ZnO (P63mc, 4 atoms per cell) | measured | unit cell volume 47.66 Å³
Sr3MgNb2O9 (hexagonal perovskite, P-3m1, Z = 1, ceramic, 298 K) | measured | unit cell volume 190.5 Å³
ReH4C3N2Cl4 (Pbcn, Z = 8, 223 K, diffraction) | measured | unit cell volume 1597 Å³
GdFeO3 (Pnma, 20 atoms per cell, powder XRD) | measured | unit cell volume 228.6 Å³
C15H18S2 (P-1, 70 atoms per cell, 293 K, diffraction) | measured | unit cell volume 682.2 Å³
C8H10BrNO (P-1, Z = 2, 295 K, diffraction) | measured | unit cell volume 423.7 Å³
Y(MnSi)2 (I4/mmm, 10 atoms per cell, powder X-ray diffraction) | measured | unit cell volume 160.8 Å³
MgCo2O4 (Fd-3m, Z = 8, powder, experimental value quoted from an earlier compilation) | measured | unit cell volume 532.8 Å³